crystal & symmetry & case & theory & remark & result & experiment \\
\hline
GeCu2O4 & Fddd & - & hybrid DFT (HSE06) & not the ground state & calculated widest gap near the Fermi level 3.010 eV; calculated gap between filled and empty levels 3.010 eV; largest spin moment on one atom 0.739 μB & GeCu2O4 (I41/amd): ordered moment 0.89 μB (for Cu, 2 K, neutron powder diffraction) \\
RbAuCdS2 & Pcca & neutral S vacancy, 40-atom cell & DFT (r2SCAN) & - & calculated widest gap near the Fermi level 2.271 eV; calculated gap between filled and empty levels 2.271 eV & undoped RbAuCdS2 (orthorhombic): band gap 2.81 eV \\
monoclinic ZnBa$_2$O$_3$ & C2/c, No. 15 & Cs$_{Ba}$ defect (site 1 of 2), 1/8 substitution & DFT-LDA & - & calculated widest gap near the Fermi level 2.825 eV; calculated gap between filled and empty levels 0.000 eV & - \\
monoclinic AlScLu$_2$O$_6$ & C2/m, No. 12 & - & DFT (PBEsol) & - & calculated widest gap near the Fermi level 3.850 eV; calculated gap between filled and empty levels 3.850 eV & - \\